We ran r2SCAN+rVV10 on K3Sc2CrSe6 (space group C2/m) and found that its E_above_hull is 19 meV/atom, its atomisation energy per atom is 4.22 eV per atom and its ρ is 4.08 g/cc. When Sc6Zn5 (space group Immm) is calculated with r²SCAN, the Bader volume averaged over Sc sites is 13.5 Å^3 and the Bader volume averaged over Zn sites is 27.0 Å^3. When Sc2IrCuAl4 (space group Amm2) is calculated with r²SCAN, the mean atomic volume is 17 A^3/atom. We ran r²SCAN on BaMg2Si2O7 (space group C2/c) (-1% uniaxial strain parallel to [100]) and found that its mean atomic volume is 13 A^3/atom. When unstrained BaMg2Si2O7 (C2/c) is measured, the volume is 13.19 Å³/atom (diffraction). We ran GGA-PBEsol on TaWSi2C4 (space group P3m1) and found that its elastic modulus C33 is 474.2 GPa, its elastic modulus C44 is 38.61 GPa, its Poisson's ratio νH in the Hill approximation is 0.342, its polycrystalline P-wave velocity is 6.332 km/s, its vt (polycrystal) is 3.102 km/s and its Debye temperature ΘD from the average sound velocity is 456.3 K. We ran r²SCAN on FeAu4 (space group I4/m) and found that its ΔEf is 0.1 eV per atom. We ran r²SCAN on Cu3SnF8 (space group C222) and found that its saturation magnetic polarisation Js is 0.068 T and its spin polarization of the density of states at the Fermi level is -100 %. When amorphous Ni73Si27 alloy (at.%) is calculated with r²SCAN (remark: a learned potential made the glass), the mass density is 7.715 g/cc, the ⟨CN⟩ is 12.013, the avg. bond length is 2.470 Å and the formation energy relative to the pure elements is -0.349 eV per atom. When TaNbW6 (space group Cmmm) is calculated with r²SCAN (remark: doubtful), the DOS near EF (about ±0.2 eV) is 0.298 states/eV per atom. We ran r²SCAN on the (100) surface of Dy2RuB6 (space group Pbam) (ending in Dy (out of DyB) over B and DyB and, on the other side, ending in B over B (out of DyB) and B) and found that its surface energy averaged over both terminations is 2.86 J/m² and its mean surface stress (fxx + fyy)/2 (tension positive) is 1.8 N/m. We ran r²SCAN on La3PdAl3Ge2 (space group P-62m) and found that its reflectance at 450 nm is 51 %, its reflectance at 550 nm is 55 %, its reflectance at 633 nm is 55 % and its reflectance at 650 nm is 54 %. We ran r2SCAN+U on RbSr2Cr2F11 (space group I4/mmm) and found that its E_above_hull is 4 meV/atom and its ρ is 3.88 g/cc. When a-In2O3–SnO2 (55 mol% In2O3, 45 mol% SnO2) is calculated with r2SCAN+rVV10 (remark: a learned potential made the glass), the phonon heat capacity Cv(500 K) in the harmonic approximation is 0.420 J g⁻¹ K⁻¹ and the phonon heat capacity Cv(600 K) in the harmonic approximation is 0.433 J g⁻¹ K⁻¹. When ZrTaSi2AsS (space group P4/nmm) is calculated with r²SCAN, the shear modulus G is 102 GPa and the Young's modulus of elasticity is 247 GPa. We ran HSE on SnSbBS4(100) (space group P21) (terminated by a half-occupied layer of S, with B beneath, from the bulk band edges) and found that its surface ionization potential is 6.0 eV. When Rb2MnF4 (space group I4/mmm) is calculated with r2SCAN with spin–orbit coupling, the magnetocrystalline anisotropy constant is 0.053 MJ/m³ and the magnetocrystalline energy is 0.041 meV per magnetic atom.